formula & symmetry & system & method & result & measured \\
\hline
Mg₂Pt₉Ge & P4/mmm & - & r2SCAN & bulk modulus 214 GPa & - \\
K₄ZnO₃ & P-1 & - & r2SCAN & energy above the convex hull 0.0 meV/atom; cohesive energy (E_coh) 3.06 eV atom⁻¹; theoretical density 2.93 g/cc & - \\
(10-11) Ag₂NiCr₃Se₈ surface & R-3m & outermost layer half a plane of Cr, subsurface Ag & r2SCAN & outward relaxation of surface Cr atoms relative to the slab center -0.40 Å & - \\
Ruddlesden-Popper Sr₂SnO₄ & I4/mmm & at 1.5 GPa & HSE06 & calculated lowest direct band-gap energy E_dir 5.027 eV; harmonic average of the effective mass of holes over crystal directions 1.329 m₀ & Sr2SnO4 (Cmce) at ambient pressure: optical gap = 4.6 eV (roughly, at an unstated temperature, by optical absorption) \\
ZnGa₂Te₂S₂ & P1 & - & r²SCAN with spin–orbit coupling & undoped Seebeck coefficient at 900 K -523 μV/K & - \\
CsNiI₃ & P6₃/mmc & - & HSE06 & largest magnitude of the magnetisation integrated over one Ni-centred atomic sphere 1.56 Bohr magnetons & - \\
ScCo₃Ru₃P₄ & P-6m2 & - & r2SCAN & magnitude of the Co quadrupole coupling constant 22.1 MHz; highest zero-field quadrupole resonance frequency of the Co nuclei 4.57 MHz; Ru-site V_zz 6.63 ×10²¹ V/m²; EFG asymmetry parameter η at the Ru site 0.95; magnitude of the Ru quadrupole coupling constant 73.8 MHz; highest zero-field quadrupole resonance frequency of the Ru nuclei 19.7 MHz & - \\
Ge2BiInTe5 & Cm & - & PET-OMat-S (machine-learned potential) & volume per atom 33.6 Å³ per atom & - \\
Sc₆CrSb₂ & P-62m & - & r2SCAN & CIE L* 71; color coordinate a* 0.00; CIELAB b* 4; CIE 1976 a,b chroma 4 & - \\
BaAu₂SiTe₄ & I-42m & - & r²SCAN+rVV10 & calculated electronic band gap 0.00 eV & - \\
Au₂In₂TeSe₃ & C2 & - & r²SCAN+rVV10 & volume per atom 27.7 Å³ per atom & - \\
KSc(CO₃)₂ & R-3 & - & evGW0 & calculated electronic band gap 8.16 eV & - \\
CaMgIn & P6₃/mmc & - & r2SCAN & magnitude of the Mg quadrupole coupling constant 9.02 MHz; highest zero-field quadrupole resonance frequency of the Mg nuclei 2.71 MHz; In-site V_zz 16.8 ×10²¹ V/m²; EFG asymmetry parameter η at the In site 0.00; magnitude of the In quadrupole coupling constant 313 MHz; highest zero-field quadrupole resonance frequency of the In nuclei 52.2 MHz & - \\
Zr₂PdAu₃Al₂ & P3m1 & - & MACE-MPA-0 (machine-learned potential) & volume per atom 18.3 Å³ per atom & - \\
CsKAgNbS₄ & I-4 & - & r²SCAN+rVV10, without spin-orbit coupling, averaged at 300 K, over all directions & mean hole effective mass m_h* 1.71 m₀ & - \\
Yb₂ScInO & P4/mmm & - & r2SCAN & lowest ω_opt(Γ) (< 0 if imaginary) 87.09 cm-1 & - \\